When SnCuNi2 (P4/mmm) is calculated with OFR2, the volume is 12.8 Å³/atom. Experiment gives SnCuNi2 (Fm-3m) a volume of 13.05 Å³/atom (diffraction).